Reported measurements

formula & method & conventional cell volume [Å³] \\
\hline
Mg2Ge (C1, Fm-3m, 12 atoms per cell) & experiment & 258.5 \\
Ni2SiO4 (Fd-3m, 56 atoms per cell, single crystal, 296 K, single-crystal X-ray diffraction at 23 C) & experiment & 520.5 \\
CsLiH4S2N2O6 (P-1, 32 atoms per cell, diffraction) & experiment & 401.8 \\
NaNdSi6O15 (Cmm2, 92 atoms per cell, diffraction) & experiment & 1624 \\
PaO2 (CaF2 structure, Fm-3m, 12 atoms per cell) & experiment & 167.3 \\
Sr2CuB2O6 (P21/c, Z = 2, diffraction) & experiment & 269.6 \\
CsPbF3 (R3c, hexagonal axes, 30 atoms per cell, neutron powder diffraction) & experiment & 655.1 \\
MgP2H16O10 (I41/acd, Z = 8, diffraction) & experiment & 2189 \\
BiF3 (cubic, Fm-3m, Z = 4) & experiment & 200.5 \\
Sm4Ge3S12 (rhombohedral R3c, R3c, 114 atoms per cell, hexagonal axes) & experiment & 2535 \\
LiMn2O4 (spinel, Fd-3m, 56 atoms per cell, powder, main phase of nominal Li1.04Mn2O4 sample, XRD Rietveld refinement) & experiment & 558.9 \\
MnCr2S4 (cubic, Fd-3m, Z = 8) & experiment & 1017 \\
As2Pd (Pa-3, Z = 4, diffraction) & experiment & 213.7 \\
CaO (rock salt, Fm-3m, 8 atoms per cell, single crystal, 297 K, X-ray diffraction) & experiment & 111.4 \\
MgCr2O4 (Cmcm, 28 atoms per cell, powder, X-ray diffraction) & experiment & 261.8 \\
Ca4NbGaO8 (P21/c, Z = 4, 298 K, diffraction) & experiment & 749.6 \\